| compound | space group | system | experiment | functional | remark | result |
|---|---|---|---|---|---|---|
| BiAlO3 | R3m | - | - | r²SCAN | - | NLO coefficient d_powder 12.2 pm/V; maximum second-order NLO coefficient d for co-polarized fundamental and SH waves 17.4 pm/V; nonlinear optical Miller delta δM 0.152 pm/V |
| PtAg | #221 | - | - | EAM (force field) | - | average volume per atom 16.0 Å³/atom |
| Ba₂Sr₆Ca | #12 | - | - | PBEsol | - | θD^el 123.4 K |
| K₃YCl₆ | #148 | sulfur dopant on a chlorine site, substitution level 1/24 | - | HSE06 | - | calculated widest band gap in the vicinity of the Fermi level 3.265 eV; calculated energy gap between occupied and unoccupied states 2.045 eV; total magnetic moment per cell 1 μB; largest single-site spin moment (m_max) 0.740 μB |
| CaIrFeP2 | I-4m2 | - | - | PBEsol+DMFT | - | maximum PM-phase persistent d-shell moment 0.245 μB; maximum instantaneous local moment of a d shell 1.673 μB; mass enhancement factor 1.206 |
| ZnGeAsP | #9 | - | - | r²SCAN | signs depend on the cell's orientation | Pockels coefficient r53 0.19 pm/V; Pockels coefficient r62 0.18 pm/V; Pockels coefficient r31 0.14 pm/V; Pockels coefficient r33 -0.04 pm/V |
| TaW₃ | #166 | - | - | r²SCAN | - | ρλ along the worst axis 12.3 ×10⁻¹⁶ Ω m² |
| tantalum diselenide (TaSe₂) | #166 | -1.5% uniaxial strain parallel to [112̄0] | unstrained TaSe2 (P63/mmc): volume 21.58 Å³/atom (diffraction) | rVV10 | - | average volume per atom 23.0 Å³/atom |